DFT results

KTA (KTA) by HSEsol → electronic permittivity 3.25
MgGaAlS4 [Imma, #74] by r2SCAN → electronic permittivity 5.97, ionic permittivity 6.03, refractive index 2.44, birefringence 0.044, reflectance below the gap 0.176, electronic polarisability 19.5 Å³ per formula unit
BaIn2Si3O10 [P21/m] by HSE06 → electronic permittivity 3.08, refractive index 1.75, birefringence 0.012, reflectance below the gap 0.075, electronic polarisability 20.0 Å³ per formula unit
Ag3In(AsO4)2 [C2/m] by r2SCAN (remark: has imaginary modes) → electronic permittivity 4.15, refractive index 2.04, birefringence 0.055, reflectance below the gap 0.117, electronic polarisability 23.0 Å³ per formula unit, highest polar longitudinal frequency 874 cm-1
Zn2O(SO4) [C2/m, #12] by HSE06 → electronic permittivity 2.77, refractive index 1.66, birefringence 0.061, reflectance below the gap 0.062, electronic polarisability 8.81 Å³ per formula unit
SrGaAsO [P63mc, #186] by r2SCAN → electronic permittivity 7.01, ionic permittivity 5.31, refractive index 2.65, birefringence 0.670, reflectance below the gap 0.204, electronic polarisability 13.2 Å³ per formula unit
lutetium disilicate (Lu2Si2O7) [P21/c, #14] by HSE06 → electronic permittivity 3.01, refractive index 1.74, birefringence 0.045, reflectance below the gap 0.072, electronic polarisability 13.1 Å³ per formula unit; vs experiment: Lu2Si2O7 (C2/m): refractive index 1.74 (Ce-doped)
WSe2 [P-6m2] by r2SCAN and r2SCAN+rVV10 → electronic permittivity 10.2, ionic permittivity 0.11, refractive index 3.20, birefringence 1.520, reflectance below the gap 0.274, electronic polarisability 12.2 Å³ per formula unit; vs experiment: WSe2 (P63/mmc): refractive index 4.5 (at 589 nm, only one index listed); WSe2 (layered, uniaxial, P63/mmc): size of the birefringence 1.34 (at 1550 nm, optically negative, spectroscopic ellipsometry)
Ba3MnGe2O8 [P-3m1, #164] by HSE06 → electronic permittivity 3.48, refractive index 1.87, birefringence 0.062, reflectance below the gap 0.091, electronic polarisability 23.3 Å³ per formula unit
La5Nb2O12 [C2/m, #12] by HSE06 → electronic permittivity 4.55, refractive index 2.13, birefringence 0.405, reflectance below the gap 0.131, electronic polarisability 38.4 Å³ per formula unit
CsMnSb [P4/nmm, #129] by r2SCAN+rVV10 and PBEsol+U → electronic permittivity 8.61, ionic permittivity 2.95, refractive index 2.93, birefringence 0.557, reflectance below the gap 0.242, electronic polarisability 17.0 Å³ per formula unit
Ag2GeO2F2 [C2/m, #12] by r2SCAN (remark: has imaginary modes) → electronic permittivity 4.24, refractive index 2.06, birefringence 0.100, reflectance below the gap 0.120, electronic polarisability 10.5 Å³ per formula unit, highest polar longitudinal frequency 624 cm-1
CdC10N2H8Br2 [Cmmm] by HSE06 → electronic permittivity 3.17, refractive index 1.78, birefringence 0.322, reflectance below the gap 0.079, electronic polarisability 28.2 Å³ per formula unit
monoclinic erbium oxide hydroxide by HSE06 → electronic permittivity 3.34, refractive index 1.83, birefringence 0.059, reflectance below the gap 0.086, electronic polarisability 4.43 Å³ per formula unit
AlSiCN [P3m1, #156] by r2SCAN → electronic permittivity 5.36, lowest optical vibration at Γ 258 cm⁻¹, highest vibration at Γ, with the longitudinal shift 981 cm⁻¹, mean frequency of the polar vibrations 693 cm⁻¹
BiMn2O2(PO4) [Pnma, #62] by HSE06 → electronic permittivity 3.58, refractive index 1.89, birefringence 0.118, reflectance below the gap 0.095, electronic polarisability 14.6 Å³ per formula unit
hexagonal zinc(II) sulfide by HSEsol → electronic permittivity 5.21; vs experiment: ZnS (phase not stated): electronic permittivity 5.1 (from n squared)
CsSmGeS4 [P212121, #19] by HSE06 → electronic permittivity 4.36, refractive index 2.09, birefringence 0.217, reflectance below the gap 0.124, electronic polarisability 24.4 Å³ per formula unit
rubidium lanthanum tungstate (RbLaW2O8) [C2/m, #12] by HSE06 → electronic permittivity 3.67, refractive index 1.92, birefringence 0.057, reflectance below the gap 0.099, electronic polarisability 19.8 Å³ per formula unit
ZnBeTe2 [P-4m2, #115] by r2SCAN and r2SCAN+rVV10 → electronic permittivity 7.36, ionic permittivity 1.98, refractive index 2.71, birefringence 0.016, reflectance below the gap 0.213, electronic polarisability 16.3 Å³ per formula unit
SrTeS3 [Pna21, #33] by r2SCAN and r2SCAN+rVV10 → electronic permittivity 6.61, ionic permittivity 7.06, refractive index 2.57, birefringence 0.040, reflectance below the gap 0.193, electronic polarisability 20.7 Å³ per formula unit
Sr7Zr(BO3)6 [R-3, #148] by HSE06 → electronic permittivity 2.88, refractive index 1.70, birefringence 0.024, reflectance below the gap 0.067, electronic polarisability 39.3 Å³ per formula unit
Sr2GaSbS5 [Cmc21, #36] by HSE06 → electronic permittivity 6.18, refractive index 2.49, birefringence 0.281, reflectance below the gap 0.182, electronic polarisability 32.9 Å³ per formula unit
MgAl2Te2Se2 [P1, #1] by HSE06 → electronic permittivity 5.67, refractive index 2.38, birefringence 0.065, reflectance below the gap 0.167, electronic polarisability 29.2 Å³ per formula unit
Ag2Ga2Se3S [C2, #5] by r2SCAN → electronic permittivity 7.33, ionic permittivity 2.99, refractive index 2.71, birefringence 0.055, reflectance below the gap 0.212, electronic polarisability 31.0 Å³ per formula unit
Bi12TiO20 [I23] by r2SCAN → electronic permittivity 5.71, ionic permittivity 35.9, refractive index 2.39, birefringence 0.000, reflectance below the gap 0.168, electronic polarisability 77.8 Å³ per formula unit; vs experiment: refractive index 2.68 (sillenite, single crystal, at 488 nm)
sodium hexafluoroplatinate(IV) (Na2PtF6) [P321, #150] by HSE06 → electronic permittivity 2.10, refractive index 1.45, birefringence 0.026, reflectance below the gap 0.034, electronic polarisability 8.17 Å³ per formula unit; vs experiment: refractive index 1.448 (single crystal, least principal value)
Ba3Rh2WO9 [P63/mmc] by r2SCAN → electronic permittivity 6.24, ionic permittivity 13.6, refractive index 2.50, birefringence 0.177, reflectance below the gap 0.183, electronic polarisability 30.9 Å³ per formula unit
RbYS2 [R-3m, #166] by HSE06 → electronic permittivity 4.31, refractive index 2.08, birefringence 0.180, reflectance below the gap 0.122, electronic polarisability 13.5 Å³ per formula unit
Cu2MgSiS4 [I-42m, #121] by r2SCAN → electronic permittivity 6.06, ionic permittivity 2.14, refractive index 2.46, birefringence 0.088, reflectance below the gap 0.178, electronic polarisability 22.3 Å³ per formula unit
CaCu2O3 [Pmmn, #59] by HSE06 → electronic permittivity 4.65, refractive index 2.16, birefringence 0.648, reflectance below the gap 0.134, electronic polarisability 9.57 Å³ per formula unit
Mg4HgS5 [R3m, #160] by r2SCAN → electronic permittivity 4.47, ionic permittivity 3.76, refractive index 2.11, birefringence 0.069, reflectance below the gap 0.128, electronic polarisability 29.9 Å³ per formula unit